Crystal & Symmetry & Case & measured & Functional & Remark & Result \\
\hline
Pb$_2$AuI$_7$ & P$\bar{1}$ & - & - & r²SCAN with spin–orbit coupling & The undoped crystal's own electrons and holes change the coefficient by 10 μV/K or more up to 10¹⁸ per cm³ at 600 K and up to 10¹⁹ at 900 K, and the second set's often at heavier doping and lower temperature too. Those values, of which some even have their sign reversed, hang on the gap, and on giving electrons and holes the same relaxation time. r2SCAN usually makes a gap too narrow. HSE06 gives these bands a gap of 1.29 eV & undoped electrical conductivity over relaxation time along the best-conducting direction at 600 K 0.0087 ×10¹⁸ per Ω m s; undoped electrical conductivity over relaxation time along the best-conducting direction at 900 K 0.23 ×10¹⁸ per Ω m s; undoped electrical conductivity over relaxation time along the second principal axis at 600 K 0.0012 ×10¹⁸ per Ω m s; undoped electrical conductivity over relaxation time along the second principal axis at 900 K 0.029 ×10¹⁸ per Ω m s; smallest eigenvalue of the σ/τ tensor at zero doping and 600 K 0.00089 ×10¹⁸ per Ω m s; smallest eigenvalue of the σ/τ tensor at zero doping and 900 K 0.024 ×10¹⁸ per Ω m s \\
CaZnOS & P6$_3$mc & - & - & r²SCAN & - & highest thickness-shear piezoelectric coupling K² 8.2 %; largest thin-film piezoelectric coefficient e$_{31}$,f 0.86 C/m2; largest piezoelectric energy harvesting (PEH) figure of merit 8.0 GPa \\
Rb$_2$Hg$_2$PdCl$_8$ & C2/m & - & - & r²SCAN+rVV10 & - & energy above hull (E$_{hull}$) 0.0 meV/atom; cohesive energy E$_c$ 2.71 eV atom⁻¹; calculated density 4.58 g/cm3; formation energy per atom including spin-orbit coupling -1.314 eV atom⁻¹ \\
YAg$_7$Al$_5$ & Imm2 & - & - & r²SCAN & metallic, and in good metals electrons carry most of the heat & K/μ 2.33; compressional wave velocity 4.70 km/s; v$_t$ 2.46 km/s; Debye-averaged speed of sound 2.75 km/s; Debye temperature T$_D$ 316 K; minimum lattice thermal conductivity 0.80 W m-1 K-1 \\
In$_6$Te$_2$Se$_3$S & P3m1 & - & - & HSE06+D3(BJ) & - & computed E$_g$ 0.94 eV \\
amorphous B55La36Si9 oxynitride with 23% N & - & - & - & r²SCAN+rVV10 & a learned potential made the glass & mass density (ρ) 4.331 g/cm3; Young's modulus 69.843 GPa; mean cation coordination number 4.723; average bond length 2.081 Å; ΔE$_{form}$ -2.673 eV atom⁻¹ \\
K2AsS3 & C2/m & - & - & r²SCAN+rVV10 shifted to the HSE06 gap & - & static refractive index n(0) 1.99; ε$_∞$ 3.97; RI at 589 nm 2.10; optical birefringence (λ → ∞) 0.051; refractive-index anisotropy at 589 nm 0.047; Abbe value 10 \\
Ta5W3 & Cmmm & - & - & HSE06 & - & N(E) within ~0.2 eV of E$_F$ 0.794 states/eV per atom \\
Li$_5$Cu$_2$Fe$_5$O$_{12}$ & C2 & - & - & r²SCAN+U+rVV10 & - & total magnetic moment per atom 0.00 μB/atom \\
wurtzite InSb & P63mc & - & - & r²SCAN with spin–orbit coupling & The undoped crystal's own electrons and holes change the coefficient by 10 μV/K or more up to 10¹⁹ per cm³ at 300 K, up to 10¹⁹ at 600 K and up to 10¹⁹ at 900 K, and the second set's often at heavier doping and lower temperature too. Those values, of which some even have their sign reversed, hang on the gap, and on giving electrons and holes the same relaxation time. r2SCAN can close a real gap. HSE06 gives these bands a gap of 0.12 eV & thermoelectric power of the undoped crystal parallel to the a axis at 300 K -72 μV K⁻¹; thermoelectric power of the undoped crystal parallel to the a axis at 600 K -76 μV K⁻¹; thermoelectric power of the undoped crystal parallel to the a axis at 900 K -110 μV K⁻¹; intrinsic Seebeck coefficient along the c axis at 300 K -94 μV K⁻¹; intrinsic Seebeck coefficient along the c axis at 600 K -96 μV K⁻¹; intrinsic Seebeck coefficient along the c axis at 900 K -80 μV K⁻¹ \\
SnSe$_2$ & Ibam & - & SnSe2 (trigonal, P-3m1): electron mass 2.9 m_e (density-of-states) & r²SCAN+rVV10 & - & conduction-band effective mass 0.53 m₀ \\
BaTiSe3 & P3m1 & +1.5% shear strain between [0001] and [11-20] & - & PBEsol & without LO-TO splitting & ω$_{max}$(Γ) 295 cm⁻¹ \\
PbSiF6 & R-3m & - & - & r²SCAN & - & 6s orbital population per Pb atom (occupied states) 1.9; occupied Pb 6s band center relative to the valence band maximum -3.52 eV; 6p orbital population per Pb atom (occupied states) 0.6; occupied Pb 6p band center relative to the valence band maximum -3.22 eV; 3p orbital population per Si atom (occupied states) 0.6; occupied Si 3p band center relative to the valence band maximum -4.43 eV \\
Ho$_2$Te$_5$ & Cmcm & - & - & r²SCAN+rVV10 & - & Ho 5d contribution to N(E$_F$) in states per eV per Ho atom 0.039; Te 5s contribution to N(E$_F$) in states per eV per Te atom 0.014; Te 5p contribution to N(E$_F$) in states per eV per Te atom 0.18 \\
L10 NiCu & P4/mmm & - & - & PBEsol & - & calculated density 9.42 g/cm3; electronic density of states at the Fermi level N(E$_F$) 1.08 per eV per atom \\
CrMnCo$_2$ & I4/mmm & - & - & r²SCAN & - & magnitude of e²qQ/h at the Mn site 15.7 MHz; maximum manganese nuclear quadrupole resonance (NQR) frequency 4.71 MHz; principal EFG component V$_{zz}$ at the Co site -1.18 ×10²¹ V/m²; η of the EFG at Co 0.47; magnitude of e²qQ/h at the Co site 12.0 MHz; maximum cobalt nuclear quadrupole resonance (NQR) frequency 2.51 MHz \\
CaCuP & P6$_3$/mmc & - & CaCuP (P63/mmc): hole mass 0.44 m_e (film) & HSE06 with spin–orbit coupling & - & smallest eigenvalue of the electron effective-mass tensor 0.69 m₀; electron effective mass along the heaviest direction 0.75 m₀; m*$_{DOS}$ (electrons) 2.5 m₀; effective conduction band density of states (300 K) 9.9e+19 cm⁻³; m$_h$ 0.23 m₀; m$_h$* in the lightest direction 0.17 m₀ \\
BaBeHF$_3$ & Pnma & - & - & G0W0 with spin-orbit coupling & - & computed E$_g$ 9.66 eV \\
NiCu$_5$ & Cmmm & - & - & r²SCAN & metallic, and in good metals electrons carry most of the heat & K/μ 2.78; compressional wave velocity 5.27 km/s; v$_t$ 2.60 km/s; Debye-averaged speed of sound 2.92 km/s; Debye temperature T$_D$ 388 K; minimum lattice thermal conductivity 1.2 W m-1 K-1 \\
C$_{12}$H$_{16}$Cl$_2$N$_2$O & P$\bar{1}$ & - & - & r²SCAN+rVV10 & - & mean net atomic charge of C from Bader analysis 0.19 e; mean net atomic charge of H from Bader analysis 0.20 e; mean net atomic charge of O from Bader analysis -1.24 e; mean net atomic charge of N from Bader analysis -1.37 e; mean net atomic charge of Cl from Bader analysis -0.76 e \\
Sc$_2$Ir$_5$ZnSi$_2$ & P4/mbm & - & - & r²SCAN & - & ħω_p 3.08 eV; Fermi velocity v$_F$ (rms) 4.64 ×10⁵ m/s; ρ$_{0λ}$ product 26.4 ×10⁻¹⁶ Ω m²; min. plasma freq. 1.58 eV; ω$_p$,max 4.84 eV; ρλ along the most favorable axis 11.5 ×10⁻¹⁶ Ω m² \\
TlCoF5 & C2/c & - & - & r²SCAN+U & - & principal EFG component V$_{zz}$ at the Tl site -20.0 ×10²¹ V/m²; η of the EFG at Tl 0.25; principal EFG component V$_{zz}$ at the Co site -9.36 ×10²¹ V/m²; η of the EFG at Co 0.26; magnitude of e²qQ/h at the Co site 95.1 MHz; maximum cobalt nuclear quadrupole resonance (NQR) frequency 20.2 MHz \\
V$_4$FeRu$_3$ & Pmmm & - & - & r²SCAN & - & total magnetic moment per atom 0.06 μB/atom \\
Ba5CaMg4 & P4/mmm & - & - & r²SCAN & - & DOS at E$_F$ 0.85 per eV per atom \\
ScPd$_3$Zn$_2$ & Cmmm & - & - & r²SCAN & - & nearest-neighbour Pd–Zn distance 2.66 Å; nearest-neighbour Sc–Pd distance 2.73 Å \\
Co2RuSi2 & I4/mmm & +1% biaxial strain in the (001) plane & - & PET-OMat-S (machine-learned potential) & - & lowest ω$_{opt}$(Γ) (< 0 if imaginary) -55.62 cm⁻¹ \\
Ag2GaBSe4 & I-4 & holes & - & r²SCAN with spin–orbit coupling & - & Seebeck coefficient (1e+18 cm⁻³ doping, 900 K) 773 μV K⁻¹; Seebeck coefficient (1e+19 cm⁻³ doping, 900 K) 578 μV K⁻¹; Seebeck coefficient (1e+20 cm⁻³ doping, 900 K) 380 μV K⁻¹; Seebeck coefficient (1e+21 cm⁻³ doping, 900 K) 187 μV K⁻¹ \\
RhSi$_3$P$_2$ & P1 & - & - & r²SCAN & - & largest longitudinal piezoelectric stress constant 0.13 C/m2; maximum longitudinal piezoelectric strain constant 0.7 pC/N; max. shear d coefficient 1.3 pC/N; magnitude of the hydrostatic piezoelectric coefficient d$_h$ 0.4 pC/N; effective g$_{33}$ along the optimum direction 4.3 mV m/N; maximum thickness-mode electromechanical coupling coefficient k_t² 0.0 % \\
BaZrTeO$_6$ & P$\bar{3}$1c & at 300 K & - & r²SCAN & - & median mean free path of heat-carrying phonons 18 nm; median phonon group velocity (heat-carrying modes) 2.4 km/s; median lifetime of the phonons responsible for heat conduction 8.1 ps \\
Cs$_3$KPd$_2$H$_4$ & Amm2 & - & - & vdW-DF3-opt1 & - & E$_f$ -0.31 eV atom⁻¹ \\
a-Hf$_{0.6}$Y$_{0.4}$O$_x$N$_y$ (N/(N+O) = 0.42) & - & - & - & r²SCAN with HSE06's shift & a learned potential made the glass & computed E$_g$ (Tauc) 3.322 eV; refractive index at a wavelength of 633 nm 2.333 \\
Ba$_2$YRhO$_6$ & Fm$\bar{3}$m & - & - & r²SCAN & - & wavelength of the reflectance dip 520 nm; reflectance at the dip 8 % \\